Simulation summary

Formula, Symmetry, measured, Functional, Result
K2Y2NpS6, C2/m, -, HSE, theoretical Eg (direct) 3.07 eV
C4H7CdN3O6S, P-1, -, HSE, theoretical Eg (direct) 4.32 eV; theoretical band gap with SOC 4.24 eV
CdCoF6, R-3, -, HSE, theoretical Eg (direct) 3.76 eV
PdSi3P2, P1, -, HSE, theoretical Eg (direct) 1.04 eV; theoretical band gap with SOC 0.35 eV
K4PbF6, R-3c, -, r²SCAN, theoretical Eg (direct) 5.36 eV; theoretical band gap with SOC 4.69 eV
TlGaSiF6, P3m1, -, r²SCAN, theoretical Eg (direct) 5.08 eV; theoretical band gap with SOC 4.68 eV
NaCr(SO4)2, C2/m, -, HSE, theoretical Eg (direct) 4.96 eV
NaGdS2, R-3m, "NaGdS2 (R-3m): optical gap = 3.76 eV (at room temperature, from photoluminescence excitation spectra, on an Eu-doped single crystal)", HSE, theoretical Eg (direct) 3.22 eV
Y(CO3)(OH), P2_12_12_1, -, HSE, theoretical Eg (direct) 7.33 eV; theoretical band gap with SOC 7.26 eV
AgPS3, C2/m, -, HSE, theoretical Eg (direct) 2.67 eV; theoretical band gap with SOC 2.33 eV
SrZrO3, Pnma, -, HSE, theoretical Eg (direct) 5.34 eV
CuBS2, I-42d, "band gap = 3.61 eV (powder, UV-Vis diffuse reflectance)", HSE, theoretical Eg (direct) 2.74 eV; density 4.06 g/cc; energy above the convex hull of competing phases -47 meV per atom
Sr2NbMoO6, P2_1/c, -, HSE, theoretical Eg (direct) 1.54 eV
Ag2CdSnSeS3, P1, -, HSE06+D3, theoretical Eg (direct) 1.41 eV; density 5.28 g/cc; energy above the convex hull of competing phases 21 meV per atom
Na2Pu2O7, C2/m, -, HSE, theoretical Eg (direct) 1.87 eV
Hf3SnO8, P2, -, HSE, theoretical Eg (direct) 5.65 eV; density 8.90 g/cc; energy above the convex hull of competing phases 31 meV per atom
Cs2Pb2Ti2O7, P-3m1, -, HSE, theoretical Eg (direct) 4.70 eV; theoretical band gap with SOC 4.32 eV; theoretical direct band gap with SOC 4.35 eV
Heusler alloy Ru2TiGe, -, -, PBE0, theoretical Eg (direct) 1.52 eV
Fe2(S2)(SO4)2·22H2O, P-1, -, HSE, theoretical Eg (direct) 1.77 eV
monoclinic LaTaO4, -, -, GW (G0W0@r2SCAN), theoretical Eg (direct) 5.61 eV; quasiparticle weight at the valence band maximum 0.76; Z_CBM 0.81; theoretical band gap with SOC 5.45 eV; theoretical direct band gap with SOC 5.55 eV
SnTe2S6, C2/m, -, r2SCAN+rVV10, theoretical Eg (direct) 1.12 eV; theoretical band gap with SOC 0.81 eV
spinel CdIn2O4, Fd-3m, -, HSE, theoretical Eg (direct) 2.61 eV; theoretical band gap with SOC 2.52 eV
RbEu2F7, Cmmm, -, r²SCAN, theoretical Eg (direct) 0.88 eV
Na2Hf3O6(O2), P2_1/m, -, r2SCAN0, theoretical Eg (direct) 5.78 eV; density 5.75 g/cc; energy above the convex hull of competing phases 148 meV per atom